When the (010) surface of MgCdSSe (space group Pmc21) (21.5 Å film) is calculated with HSE, the calculated band gap is 2.68 eV.
When orthorhombic Cs<sub>3</sub>KOBr<sub>2</sub> (space group Immm) is calculated with r²SCAN+rVV10, the calculated band gap is 0.95 eV.
Experiment gives KLaS2 (R-3m) an optical gap of 3.82 eV (at room temperature, from the photoluminescence excitation spectrum, on a lightly Eu-doped single crystal). We ran GW (G0W0@r²SCAN) on rhombohedral KLaS<sub>2</sub> (space group R-3m) and found that its calculated band gap is 3.89 eV.
When BaAgBiSe3 (space group Cmcm) is calculated with r²SCAN+rVV10, the calculated band gap is 1.51 eV.
We ran r²SCAN+rVV10 on Ba2AuHfTe5 (space group Cmc21) and found that its calculated band gap is 0.00 eV.
When monoclinic Ba<sub>3</sub>AsP (space group P2<sub>1</sub>/c) is calculated with HSE, the calculated band gap is 1.01 eV.
We ran PBEsol+DMFT on hexagonal Pd<sub>2</sub>AgCu<sub>2</sub>In (space group P-6m2) (cell parameters taken from Ni<sub>2</sub>AgCu<sub>2</sub>In) and found that its calculated band gap is 0.00 eV.
We ran HISS+SOC on a tetragonal Ta<sub>3</sub>Mn(110) slab (space group P4/mmm) (d<sub>slab</sub> = 8.8 Å) and found that its calculated band gap is 0.00 eV.
We ran HSE on monoclinic La<sub>3</sub>BiO<sub>3</sub> (space group C2/m) and found that its calculated band gap is 1.07 eV.
Experiment gives unstrained GaSe (P63/mmc) a band gap of 2.0 eV. We ran HSE06+D3 on β-GaSe (space group P63/mmc) (-0.75% uniaxial strain along [1-100]) and found that its calculated band gap is 2.02 eV.
We ran HSE on tetragonal Sr<sub>4</sub>ZnO<sub>5</sub> (space group I4/mmm) and found that its calculated band gap is 3.61 eV.
We ran HSE on monoclinic Ca<sub>4</sub>Nb<sub>2</sub>O<sub>9</sub> (space group P2<sub>1</sub>/c) and found that its calculated band gap is 4.95 eV.